1. H as an interstitial at the interface of NiSi(001) on Si(001), 1.12×10¹⁴ per cm²: HSE06 hybrid DFT (remark: an idealized interface; the same calculation in r2SCAN failed its lab check) electron barrier 0.89 eV, hole barrier 0.26 eV
2. LiSc2Te4 [R-3m]: r2SCAN meta-GGA volume 28.6 Å³/atom
3. ilmenite-type CaSnO3(0001) covered by Na3Sb(0001): r2SCAN+rVV10 with HSE06 band edges valence offset (film less substrate) 3.88 eV, conduction offset (film less substrate) -0.04 eV
4. MnAlF5 [Immm], (100) biaxial strain, ε = +0.8%: DFT (PBEsol) net moment 0.71 μB/atom
5. ZnAs [Pbca]: r2SCAN meta-GGA volume 19.4 Å³/atom; vs observed: volume = 19.49 Å³/atom (300 K, diffraction)
6. SnGeTe3 [P-31m], (0001) biaxial strain, ε = -2%: LDA+SOC density of states within about 0.2 eV of the Fermi level 0.366 states/eV per atom
7. ordered Rb0.25K0.75O2 [I4/mmm]: r2SCAN meta-GGA net moment 0.00 μB/atom
8. UNpO4 [R-3m]: r2SCAN+U hole mass (in the ab plane) 3.9 m_e, hole mass (along c) 25 m_e